SbTeI (antimony telluroiodide) (space group No. 12) by r2SCAN+rVV10, averaged at 300 K -> ⟨m<sub>h</sub>*⟩ 0.81 m_e
rock salt lead telluride, biaxial ε<sub>∥</sub> = +0.5%, (001) plane by DFT-PBEsol -> total energy per atom referenced to zero strain 0.648 meV atom⁻¹, ⟨σ<sub>∥</sub>⟩ (tension positive) 0.628 GPa
KInSe<sub>2</sub> (space group No. 140) by SCAN -> hole effective mass (harmonic mean over directions) 0.821 m_e
ZrTaGe2 (space group P4/mmm) by DFT (r2SCAN) -> Debye characteristic temperature from elastic data 336.3 K
CrSBr (chromium sulfide bromide) (space group No. 59) by r2SCAN+rVV10 -> energy of exfoliation 15.0 meV/Å²
CoPa2O6 (space group C2/c) by r2SCAN+U -> magnetic moment 0.00 μ_B/atom
fluorite CdF2 (space group Fm-3m) by DFT (r2SCAN) -> hole effective mass (harmonic mean over directions) 2.721 m_e
K2NiF4-type Cs2CdCl4 (space group I4/mmm) by r2SCAN+rVV10 -> calculated electronic band gap 3.82 eV; vs experiment: Cs2CdCl4 (Ruddlesden-Popper n=1, I4/mmm): optical gap = 4.91 eV (nanostructure, 11 nm, diffuse reflectance UV-vis)
Ti<sub>2</sub>RuCu (space group No. 123) by DFT (r2SCAN) -> softest optical mode frequency at q = 0 (negative if unstable) 143.6 cm-1
Si(OH)<sub>2</sub>F<sub>2</sub> (space group No. 61) by r2SCAN+rVV10 -> volumetric mass density 3.18 g/cm^3, signed distance to the hull of all other phases (positive above) 6 meV atom⁻¹, atomization energy per atom 4.77 eV per atom
RuCuAl<sub>2</sub> (space group No. 123) by DFT-PBEsol -> volumetric mass density 6.953 g/cm^3, mean distance to the closest neighbouring atom 2.561 angstrom, length of lattice vector a 3.040 angstrom, unit-cell edge length c 5.648 angstrom, avg. NN distance at the Ru site (8 neighbors) 2.550 angstrom
MgCuAs (space group No. 62) by DFT (r2SCAN) -> atomic volume 16.2 Å³/atom; vs experiment: MgCuAs (P4/nmm): volume = 16.31 Å³/atom (diffraction)
RbCO<sub>2</sub>N<sub>6</sub> (space group No. 2) by hybrid DFT (HSE06) -> calculated electronic band gap 4.28 eV
PbBi2I (space group P-3m1) by a learned potential, which relaxed it where DFT didn't -> volume after relaxation with a machine-learning potential only 36.15 Å³/atom, ML-potential formation energy at its own relaxed geometry -0.115 eV per atom, MLIP hull distance at the MLIP-optimized geometry 114 meV atom⁻¹
YInAlN3 (space group P3m1), neutral N vacancy (next to 3 Al and 3 Y), 24-atom cell, from the pure elements by DFT-PBE -> defect formation energy 3.61 eV
MnCoRh<sub>3</sub>Be (space group No. 129) by DFT (r2SCAN) -> site magnetic moment (max.) 3.69 μB, magnetization 0.08 T, magnitude of the spin polarisation P at the Fermi energy 38 %, ferromagnetic stabilization energy relative to the lowest competing magnetic order -86 meV per magnetic atom